Calculated properties

HSE06 run on RbCuInF6 (space group Imma) finished: largest sphere-integrated Cu moment magnitude = 0.82 Bohr magnetons
HSE06 run on Sc₂CS (space group P6₃/mmc, #194) finished: theoretical VBM–CBM gap = 0.39 eV
r2SCAN run on ZnHf(SO₄)₃ (112̄0) surface (space group R3c, #161), 4 O termination above S and S, from the bulk band edges finished: CBM depth below vacuum = 4.48 eV
r2SCAN run on PtAu₂ (101̄1) surface (space group P3̄m1, #164), slab thickness = 11.6 Å finished: specific surface energy = 1.39 J/m²
r2SCAN run on InGaZnO₄ (indium gallium zinc oxide) (space group P2/m, #10), defect pair of Hf on the In site and Mg on the Zn site (Hf_In–Mg_Zn), long-range-ordered alloy finished: binding energy ((Hf_In-Mg_Zn)¹⁺ from Hf_In¹⁺ + Mg_Zn⁰, positive if bound) = 0.06 eV
SevenNet-0 (machine-learned potential) run on MgInBr2Cl (space group P4/mmm), +1% uniaxial strain along [110] finished: lowest optical-branch frequency at the BZ center (negative for an imaginary mode) = -49.37 cm^-1
r²SCAN+rVV10 run on amorphous Zr76Hf14Ta10 oxide (remark: a learned potential made the glass; this method failed its lab check; its conductivities tend to be low) finished: kAF (T = 300 K) = 0.971 W/(m·K), 300 K thermal diffusivity = 0.385 mm²/s
r²SCAN+SOC run on Cr₂NiPt₅ (space group Pbam, #55) finished: magnetocrystalline anisotropy constant = 1.98 MJ/m³, MCA energy = 0.47 meV per magnetic atom, magnetic anisotropy field HK = 11 T, magnetic hardness parameter √(K/(μ₀M_s²)) = 3.36, theoretical limit of the magnetic energy product (BH)_max = 44 kJ/m³, net spin magnetization = 0.47 T
PBEsol run on Ti7Bi (space group I4/mmm) finished: volume per atom = 17.6 Å3/atom
r²SCAN+DMFT at 600 K with a fixed double counting run on Zr₃Co₈Zn (space group R3m, #160), double counting: fixed, kelvin: 600 finished: magnetic-ion share of the DMFT DOS at the gap edge where that share is smaller (0 if gapless or if a wide band sets the gap) = 0.00 %
r2SCAN run on La₈PtIn₂ (space group C2/m, #12) finished: C46 = 0.7 GPa
r2SCAN run on Fe5Pt6Zn (space group C2/m) finished: Fermi-level DOS including spin-orbit effects = 0.41 per eV per atom, E_coh with spin-orbit coupling = 4.97 eV/atom
r2SCAN run on La2Ni7 (space group P63/mmc) finished: saturation magnetization = 0.12 T, spin polarization ratio at the Fermi level = -39 % [measured: saturation moment per atom 0.08556 μB (in a saturating field, 4.2 K, magnetisation extrapolated from high field)]
r2SCAN run on Ru₄Ga₃Al (space group Pmmm, #47) finished: C44 = 81.4 GPa, C55 = 130 GPa, C66 = 129 GPa
HSE06+SOC run on Sr₅As₂P₆ (space group C2/m, #12), free carriers (electrons) finished: peak relaxation-time-normalized power factor at room temperature = 18 ×10¹⁰ W/(m K² s), peak relaxation-time-normalized power factor at 600 K = 36 ×10¹⁰ W/(m K² s), peak relaxation-time-normalized power factor at 900 K = 46 ×10¹⁰ W/(m K² s)
r²SCAN+rVV10 run on Ba2GaGeN (space group P21/m) finished: per-atom electron population of the occupied Ba(5p) states = 5.9, barium 5p band centre (filled states only, valence band top at zero) = -13.29 eV, per-atom electron population of the occupied Ga(4s) states = 1.1, gallium 4s band centre (filled states only, valence band top at zero) = -6.75 eV, per-atom electron population of the occupied Ga(4p) states = 1.8, gallium 4p band centre (filled states only, valence band top at zero) = -3.02 eV
r²SCAN+rVV10 run on Cs₃Re₃S₄I₄ (space group Fm3̄m, #225) finished: pressure coefficient of the band gap dE_g/dP = -152 meV/GPa, theoretical volume deformation potential of the band gap aV = 1.90 eV, bulk modulus −V(∂P/∂V) = 12.5 GPa
r2SCAN run on Mn₂Ru₄GaGe (space group R3̄m, #166) finished: interband contribution to ε2 at 3 eV = 21, interband contribution to ε2 at 5 eV = 7.7
vdW-DF-cx run on K₃P (tripotassium phosphide) (space group P6₃/mmc, #194), (0001)-plane biaxial strain: +3.6% finished: energy difference ΔE with respect to the unstrained lattice = 10.51 meV per atom, ⟨σ∥⟩ (tension positive) = 1.252 GPa
TPSS run on Ga₇AlAs₂Sb₆ (space group Pm, #6) (remark: doubtful: it includes the strain energy of another functional's geometry) finished: ΔEf = -0.16 eV/atom
MACE-MPA-0 (machine-learned potential) run on Cd₃Hg₃Se₅Te (space group P3m1, #156) finished: volume per atom = 31.7 Å3/atom
r2SCAN run on MgSn₂O₃ (space group Pnma, #62) finished: K0 = 53 GPa
r2SCAN run on TlAgO₂ (011̄2) surface (space group R3̄m, #166), O termination above TlAg finished: Δz of surface O (positive away from the slab center) = -0.04 Å
r²SCAN+U run on Ti₆O₇ (space group P1̄, #2) finished: PDOS(EF) of titanium 3d orbitals per eV per atom of Ti = 0.39, PDOS(EF) of oxygen 2p orbitals per eV per atom of O = 0.042
HSE06 run on Ca₂AuGe₂ (space group C2/m, #12) finished: DOS near EF (about ±0.2 eV) = 0.248 states/eV per atom
LDA run on Fe₄Pt₃Ni (110) surface (space group P4/mmm, #123), slab thickness = 7.5 Å finished: net magnetization = 1.67 μB per atom
HSE06+D3(BJ) run on Bi₂Te₃ (dibismuth tritelluride) (space group C2/m, #12) (remark: doubtful: it includes the strain energy of another functional's geometry) finished: ΔEf = -0.22 eV/atom [measured: Bi2Te3 (R-3m): formation enthalpy -77.4 kJ/mol (298 K)]
PBEsol run on Ga₇AlP₆As₂ (space group Cmm2, #35), Si on the As site (Si_As), 1 of 4 replaced (remark: doubtful) finished: total spin magnetic moment of the cell = 0.257 Bohr magnetons, largest local magnetic moment (spin contribution) = 0.054 Bohr magnetons
MACE-MPA-0 (machine-learned potential) run on InGa₂BAs₄ (space group P4̄m2, #115) (remark: without LO-TO splitting) finished: highest optical phonon frequency at Γ = 402 cm^-1
HSE06+BSE run on Cs₃NaW₂O₈ (space group P3̄m1, #164) finished: exciton binding energy (lowest direct state) = 2.491 eV, lowest dipole-allowed exciton energy = 4.411 eV, n_BSE(589 nm) = 1.751
r2SCAN run on CaAgPdF₆ (space group C2/c, #15) finished: C44 = 16.4 GPa, C55 = 15.0 GPa, C66 = 12.4 GPa, C15 = -1.1 GPa, C25 = -6.1 GPa, C35 = -1.8 GPa
r2SCAN run on ZrFeSi (space group P6̄2m, #189) finished: ΔEf = -0.68 eV/atom